DFT results

W2O5Cl2 (space group C2/m) by HSE06 -> calculated energy gap 3.22 eV
Mg$_{2}$Y$_{3}$N$_{4}$Cl (space group R-3m) by DD-r2SCANH with spin-orbit coupling -> calculated energy gap 2.19 eV
Li$_{2}$SnO$_{3}$ (lithium stannate) (space group C2/c) by an optimally tuned hybrid with spin-orbit coupling -> calculated energy gap 5.67 eV
YCa$_{3}$Sb$_{3}$ (space group C2) by HSE06 -> calculated energy gap 0.93 eV
MoVLiO$_{6}$ (space group Cm) by r2SCAN -> calculated energy gap 3.08 eV
RuCoPtIr (space group P4mm) by WC -> calculated energy gap 0.00 eV
PtNa$_{2}$As (space group Cmcm) by HSE06 -> calculated energy gap 0.00 eV
CdNaCsSe$_{2}$ (space group I-4m2) by HSE06 -> calculated energy gap 2.25 eV
Pt$_{2}$RbTe$_{2}$ (space group I4/mmm), ISPIN = 1 by r2SCAN -> calculated energy gap 0.00 eV
Cd$_{3}$S$_{2}$Se (space group Imm2), (010) face, 6.3 Å thick by PBEsol -> calculated energy gap 1.49 eV
NiCuZn2 (space group P4/mmm), (110) surface, 5.8 Å film by PBE -> calculated energy gap 0.00 eV
ZnSe (zinc selenide) (space group F-43m), same cell size and shape as ZnS by GW (G0W0@PBE) -> calculated energy gap 3.13 eV; vs experiment: unstrained ZnSe (phase not stated): band gap 2.7 eV (300 K, direct; zincblende and wurtzite not distinguished)
CuAu-ordered Ga$_{0.5}$Al$_{0.5}$N by HSE06 -> calculated energy gap 4.18 eV
delta-aluminum oxyhydroxide (space group Pmn2$_{1}$) by an optimally tuned hybrid -> calculated energy gap 9.63 eV
matlockite (PbFCl) (space group P4/nmm) by PBE0@PBE -> calculated energy gap 5.24 eV; vs experiment: optical gap 4.59 eV (single crystal, transmission edge)
Li$_{4}$PbO$_{4}$ (lithium orthoplumbate) (space group P-43m) by r2SCANh -> calculated energy gap 2.89 eV
cubic aluminum arsenide, -0.8% [001] uniaxial strain by PBE+D3 -> calculated energy gap 1.41 eV; vs experiment: unstrained AlAs (F-43m): band gap 2.15 eV (300 K)
KCd4V3O12 (space group C2/c) by HSE06 -> calculated energy gap 3.95 eV
AlZnCl$_{4}$ (space group P-3) by HSE06 -> calculated energy gap 4.37 eV
NH4La(SO4)2 (space group P21/m) by HSE06 -> calculated energy gap 7.50 eV
SrCdSiS4 (space group Ama2) by HSE06 -> calculated energy gap 3.81 eV; vs experiment: band gap 3.61 eV (orthorhombic layered, powder, UV-vis-NIR diffuse reflectance)
HfWVC3 (space group P-3m1), at 5 GPa by SCAN -> calculated energy gap 0.00 eV
Co$_{3}$Pt$_{3}$MoTi (space group P-4m2), same cell size and shape as TiMoRu$_{3}$Co$_{3}$ by PBE -> calculated energy gap 0.00 eV
CdCu$_{3}$SeI$_{3}$ (space group P-3m1) by HSE06 -> calculated energy gap 2.08 eV